r²SCAN run on C14 ZrFe2 (P63/mmc) finished: cell volume per atom = 15.0 Å^3/atom; vs measured: ZrFe2 (Fd-3m): volume = 14.83 Å³/atom (diffraction)
DFT-LDA run on L12 Ni3Ge finished: cell volume per atom = 10.6 Å^3/atom